Computed values

When HfZr<sub>2</sub>Se<sub>6</sub> (hafnium zirconium selenide) in No. 164 is calculated with the RPA on formation and cohesion (on r²SCAN's orbitals), the cohesive energy E<sub>coh</sub> from ACFDT-RPA is 5.10 eV per atom.
We ran the RPA on formation and cohesion (on r²SCAN's orbitals) on bismuth selenoiodide in No. 62 and found that its cohesive energy E<sub>coh</sub> from ACFDT-RPA is 2.49 eV per atom and its RPA energy of formation ΔE<sub>f</sub> is -0.466 eV per atom. Experimentally, it has a formation enthalpy of -103 kJ/mol (at 298 K, by electromotive force measurements).
When cubic Ca<sub>3</sub>AsN is calculated with the RPA on formation and cohesion (on r²SCAN's orbitals), the cohesive energy E<sub>coh</sub> from ACFDT-RPA is 3.63 eV per atom.
When barium zincate in No. 152 is calculated with the RPA on formation and cohesion (on r²SCAN's orbitals), the cohesive energy E<sub>coh</sub> from ACFDT-RPA is 4.27 eV per atom and the RPA energy of formation ΔE<sub>f</sub> is -2.32 eV per atom.
When intermetallic BaTl<sub>3</sub> in No. 194 is calculated with the RPA on formation and cohesion (on r²SCAN's orbitals), the cohesive energy E<sub>coh</sub> from ACFDT-RPA is 2.44 eV per atom and the RPA energy of formation ΔE<sub>f</sub> is -0.325 eV per atom.
We ran the RPA on formation and cohesion (on r²SCAN's orbitals) on cotunnite-type SrH2 in Pnma and found that its cohesive energy E<sub>coh</sub> from ACFDT-RPA is 2.71 eV per atom and its RPA energy of formation ΔE<sub>f</sub> is -0.65 eV per atom. When it is measured, the cohesive energy is 2.69 eV per atom and the formation enthalpy is -176 kJ/mol, or -0.608 eV/atom (298 K, calorimetry).
When intermetallic RhIr<sub>5</sub> in No. 123 is calculated with the RPA on formation and cohesion (on r²SCAN's orbitals), the cohesive energy E<sub>coh</sub> from ACFDT-RPA is 7.02 eV per atom and the RPA energy of formation ΔE<sub>f</sub> is -0.036 eV per atom.
We ran the RPA on formation and cohesion (on r²SCAN's orbitals) on CuZrS<sub>2</sub> (copper zirconium sulfide) in No. 156 and found that its cohesive energy E<sub>coh</sub> from ACFDT-RPA is 4.82 eV per atom.
When intermetallic HfZrPd<sub>6</sub> in No. 166 is calculated with the RPA on formation and cohesion (on r²SCAN's orbitals), the cohesive energy E<sub>coh</sub> from ACFDT-RPA is 5.10 eV per atom.